At the r²SCAN+rVV10 level, BaSrPb4As4 (P2/m) shows a lowest optical phonon at the zone centre (negative if imaginary) of 44.03 cm⁻¹.
According to r²SCAN, tetragonal Zr₅MnSb₂ (I4/mcm, tetragonal) has a formation energy of -0.6 eV per atom.
According to PBEsol+DMFT, orthorhombic Ba₂Mg₄CoPt (Amm2, orthorhombic) (Amm2 ordered phase, 67% dissimilar pairs) has a largest lasting moment of a d shell in the paramagnet of 0.709 μB, a largest instantaneous moment of a d shell of 1.372 μB and a mass enhancement of the quasiparticles of 1.550.
At the r²SCAN+rVV10 level, amorphous Nb-La-O (cation ratio Nb:La = 57:43) (remark: a learned potential made the glass) shows an electronic dielectric constant of 4.25 and a static dielectric constant of 23.8.
At the r²SCAN level, Sm2ReO5 (P4/n) shows an electron effective mass of 1.10 electron masses.
At the r²SCAN+rVV10 level, BaSnS3 (Pnma) shows a mean Bader basin volume (Ba) of 25.0 Å³, a mean Bader basin volume (Sn) of 15.0 Å³ and a mean Bader basin volume (S) of 27.4 Å³.
At the r²SCAN level, cubic ScAg₃ (Pm-3n, cubic) shows a formation energy of -0.2 eV per atom.
At the phonons alone in r²SCAN, at 300 K level, Sc2RhGa (Fm-3m) (spin-orbit: if heavy) shows a phonon-limited resistivity at 300 K of 24.63 μΩ cm and a mean free path of electrons at 300 K in r2SCAN, with any correction for spin-orbit coupling of 4.6 nm.
According to HSE06 + spin-orbit coupling, holes in the valence band of orthorhombic NH₄LiBeF₄ (Pna2₁, orthorhombic) (remark: The holes are so heavy that they may hop rather than move in bands, which the calculation assumes) has a highest power factor over relaxation time (300 K) of 5.4 ×10¹⁰ W/(m K² s), a highest power factor over relaxation time (600 K) of 5.1 ×10¹⁰ W/(m K² s) and a highest power factor over relaxation time (900 K) of 4.3 ×10¹⁰ W/(m K² s).
At the r²SCAN+SOC level, a neutral N vacancy (next to 3 Sc and 3 Zr) in Sc3ZrSn2N2 (P3m1) (32-atom cell) shows a density of states within about 0.4 eV of the Fermi level of 0.422 states/eV per atom.
At the r²SCAN and r²SCAN+rVV10 level, tetragonal MgInAlTe₄ (I-4, tetragonal) shows a refractive indices for light polarised (across c) of 2.655 and a refractive indices for light polarised (along c) of 2.671.
Measurements on unstrained Sb2Se2Te (R3m) find a volume of 28.79 Å³/atom (diffraction). According to r²SCAN+D4, Sb2Se2Te (R-3m) (+1% uniaxial strain along [0001]) has a volume of 29 Å³ per atom.
According to r²SCAN, Hf4PtAl (I422) has a calculated band gap with spin-orbit coupling of 0.00 eV.
At the an optimally tuned hybrid (PBE-based) level, orthorhombic MgGeN2 (Pna21) shows a tuned share of exact exchange at short range of 24.4 % and a spread of the Wannier function that it's tuned on of 1.36 Å².
According to r²SCAN+rVV10, Fm-3m SnTe(100) on Cmce Ba2PdF6(100) has a work of separation of 0.79 J/m², a shortest distance across of 2.21 Å and an interface dipole of -0.62 eV.
At the r²SCAN+U level, tetragonal Sr₂CoGe₂O₇ (P-42₁m, tetragonal) shows a distance to the next valence band of its spin of 0.27 eV.
At the r²SCAN+rVV10 level, orthorhombic Sr₂ZnSe₃ (Pnma, orthorhombic) shows a mean Bader charge (Sr) of 1.52 e, a mean Bader charge (Zn) of 0.75 e and a mean Bader charge (Se) of -1.26 e.
According to r²SCAN+rVV10, a ZrC(100) contact to 1L MoSSe (Se side down) has a unrelaxed work of separation of 0.559 J/m², a spacing of 3.13 Å, a work function of the contact of 4.029 eV and a change of vacuum level on adding the sheet of 0.825 eV.
At the PET-OMAD-S+D3(BJ) (machine-learned potential) level, MgCd2HgSe4 (Pmm2) shows a formation energy of -0.6 eV per atom.
According to r²SCAN+U, GaMoF6 (R-3) has an energy above hull of 0.0 meV/atom and a density of 4.56 g/cm³.
According to r²SCAN, Li at the Ga position (Li_{Ga}) (next to 6 Ga and 6 Ta) in trigonal Ta₃MoGa₂C₂ (P3m1, trigonal) (substituted fraction x = 1/8) has a density of states within about 0.4 eV of the Fermi level of 0.389 states/eV per atom.
According to mTASK, Cs2Li3I5 (C2/m) has a calculated band gap of 7.0 eV.
At the r²SCAN+rVV10 level, SrIn2Se2S2 (Cccm) (at 600 K) shows a median free path (heat carriers) of 16 nm, a median speed (heat carriers) of 1.9 km/s and a median lifetime (heat carriers) of 8.9 ps.
According to rev-vdW-DF2, orthorhombic Mo₃ReS₆Te₂ (Imm2, orthorhombic) (under biaxial strain of -1.5% in the (010) plane) has a volume of 19 Å³ per atom.
At the r²SCAN level, monoclinic Mg₂Ag₄Zn₃ (C2/m, monoclinic) shows a colour CIELAB (L*) of 83, a colour CIELAB (a*) of 8, a colour CIELAB (b*) of -3 and a colour CIELAB (C*) of 8.
At the HSE06 + spin-orbit coupling level, conduction-band electrons in orthorhombic SrIr₂B₂ (Fddd, orthorhombic) shows a Seebeck coefficient at 600 K (doping 1e+18 per cm³) of 17 μV/K, a Seebeck coefficient at 600 K (doping 1e+19 per cm³) of 16 μV/K, a Seebeck coefficient at 600 K (doping 1e+20 per cm³) of 15 μV/K and a Seebeck coefficient at 600 K (doping 1e+21 per cm³) of -1 μV/K.
At the r²SCAN level, orthorhombic TiV₂Co (Immm, orthorhombic) shows a density of 6.626 g/cm³, a mean distance to the nearest neighbour of 2.494 Å, a lattice constant a of 2.991 Å, a lattice constant b of 3.988 Å, a lattice constant c of 8.767 Å and a mean distance from the Co site to its 8 nearest neighbours of 2.549 Å.
At the r²SCAN level, the (110) surface of Mn5GeB2 (I4/mcm) (ending in B over Mn4B2) shows a work function of 4.7 eV.
According to r²SCAN with HSE06 band edges, Si at the Al position (Si_{Al}) in orthorhombic aluminum molybdate (Δμ at the growth limit of lowest defect ΔH_f) (remark: further charges may be stable) has a formation energy with Fermi level at valence band top (charge +1) of -1.73 eV and a formation energy with Fermi level at valence band top (charge 0) of 1.94 eV.
According to r²SCAN, tetragonal MnAu₃ (I4/mmm, tetragonal) has a resistivity times mean free path along worst axis of 12.2 ×10⁻¹⁶ Ω m².
At the HSE level, rhombohedral Ra₂Mg(BO₃)₂ (R-3m, rhombohedral) shows a calculated band gap of 6.1 eV.
At the r²SCAN level, orthorhombic Y₂CuSn (Amm2, orthorhombic) shows a plasma frequency of 2.47 eV, a rms Fermi velocity of 3.49 ×10⁵ m/s, a resistivity times mean free path of 29.6 ×10⁻¹⁶ Ω m², a lowest plasma frequency of 1.84 eV, a highest plasma frequency of 3.29 eV and a resistivity times mean free path along best axis of 16.9 ×10⁻¹⁶ Ω m².